According to Boltzmann equation in r²SCAN, ZnAlPSe (No. 160) has an off-diagonal share of the lattice thermal conductivity at 300 K from r2SCAN Boltzmann transport of 0.00 %, a ratio of maximum to minimum directional lattice thermal conductivity at 300 K from the Boltzmann transport equation with the r2SCAN functional of 1.34, a κ_lat along the lowest-conductivity axis (T = 300 K, BTE, r²SCAN) of 20.03 W/mK, a r2SCAN Boltzmann-equation mean phonon linewidth relative to frequency at 300 K of 0.80 % and a r2SCAN direction-averaged lattice thermal conductivity κL at 300 K of 24.6 W/mK. At the Boltzmann equation in r²SCAN level, Ba2NdAlO5 (No. 4) shows an off-diagonal share of the lattice thermal conductivity at 300 K from r2SCAN Boltzmann transport of 48.00 %, a ratio of maximum to minimum directional lattice thermal conductivity at 300 K from the Boltzmann transport equation with the r2SCAN functional of 1.15, a κ_lat along the lowest-conductivity axis (T = 300 K, BTE, r²SCAN) of 0.89 W/mK, a r2SCAN Boltzmann-equation mean phonon linewidth relative to frequency at 300 K of 6.80 % and a r2SCAN direction-averaged lattice thermal conductivity κL at 300 K of 0.96 W/mK. At the Boltzmann equation in r²SCAN level, YCuTe2 (No. 10) shows an off-diagonal share of the lattice thermal conductivity at 300 K from r2SCAN Boltzmann transport of 9.02 %, a ratio of maximum to minimum directional lattice thermal conductivity at 300 K from the Boltzmann transport equation with the r2SCAN functional of 1.81, a κ_lat along the lowest-conductivity axis (T = 300 K, BTE, r²SCAN) of 1.32 W/mK, a r2SCAN Boltzmann-equation mean phonon linewidth relative to frequency at 300 K of 3.68 % and a r2SCAN direction-averaged lattice thermal conductivity κL at 300 K of 1.8 W/mK. At the Boltzmann equation in r²SCAN level, Zn2OS (No. 122) shows an off-diagonal share of the lattice thermal conductivity at 300 K from r2SCAN Boltzmann transport of 0.97 %, a ratio of maximum to minimum directional lattice thermal conductivity at 300 K from the Boltzmann transport equation with the r2SCAN functional of 1.07, a smallest principal value of the lattice thermal conductivity tensor at 300 K calculated with the r²SCAN functional of 20.6 W/mK, a r2SCAN Boltzmann-equation mean phonon linewidth relative to frequency at 300 K of 1.40 % and an average κL at 300 K (BTE, r2SCAN) of 21.08 W/mK. At the Boltzmann equation in r²SCAN level, Al2SiSe (No. 122) shows an off-diagonal share of the lattice thermal conductivity at 300 K from r2SCAN Boltzmann transport of 0.79 %, a κph anisotropy (most conductive over least conductive direction) at T = 300 K in r2SCAN of 1.06, a smallest principal value of the lattice thermal conductivity tensor at 300 K calculated with the r²SCAN functional of 17.38 W/mK, a mean relative phonon linewidth at 300 K (r2SCAN) of 0.8 % and an average κL at 300 K (BTE, r2SCAN) of 18.04 W/mK. At the Boltzmann equation in r²SCAN+rVV10 level, Cu3VSe4 (P-43m) shows an off-diagonal share of the lattice thermal conductivity at 300 K from r2SCAN Boltzmann transport of 0.89 %, a ratio of maximum to minimum directional lattice thermal conductivity at 300 K from the Boltzmann transport equation with the r2SCAN functional of 1.00, a lattice thermal conductivity along the least conductive direction at 300 K (dispersion-corrected r2SCAN) of 7.80 W/mK, a r2SCAN Boltzmann-equation mean phonon linewidth relative to frequency at 300 K of 1.25 % and an average κL at 300 K (BTE, r2SCAN) of 7.80 W/mK. Experiment gives Cu3VSe4 (P-43m) a thermal conductivity of 5.79 W/(m K) (295 K, home-made apparatus). At the Boltzmann equation in r²SCAN+rVV10 level, ordered Mg0.25Hg0.25Cd0.5S (No. 121) shows an off-diagonal share of the lattice thermal conductivity at 300 K from r2SCAN Boltzmann transport of 5.02 %, a ratio of maximum to minimum directional lattice thermal conductivity at 300 K from the Boltzmann transport equation with the r2SCAN functional of 1.34, a κ_lat along the lowest-conductivity axis (T = 300 K, BTE, r²SCAN) of 1.68 W/mK, a r2SCAN Boltzmann-equation mean phonon linewidth relative to frequency at 300 K of 1.93 % and an average κL at 300 K (BTE, r2SCAN) of 2.06 W/mK. According to Boltzmann equation in r²SCAN, half-Heusler YPdSb (No. 216) has an off-diagonal share of the lattice thermal conductivity at 300 K from r2SCAN Boltzmann transport of 0.61 %, a ratio of maximum to minimum directional lattice thermal conductivity at 300 K from the Boltzmann transport equation with the r2SCAN functional of 1.00, a κ_lat along the lowest-conductivity axis (T = 300 K, BTE, r²SCAN) of 7.14 W/mK, a r2SCAN Boltzmann-equation mean phonon linewidth relative to frequency at 300 K of 0.64 % and a r2SCAN direction-averaged lattice thermal conductivity κL at 300 K of 7.14 W/mK. Measurements on it find a thermal conductivity of 2.4 W/(m K) (300 K, lattice part).